Reported measurements

| compound | cell volume V [Å³], experimental |
|---|---|
| LuS (Fm-3m, Z = 4, diffraction) | 151 |
| SiC (6H, P63mc, 12 atoms per cell) | 124 |
| ZrPd2In (Fm-3m, Z = 4, polycrystal, powder XRD) | 279 |
| Y2CuGe6 (Amm2, Z = 2, polycrystal, powder X-ray diffraction) | 344 |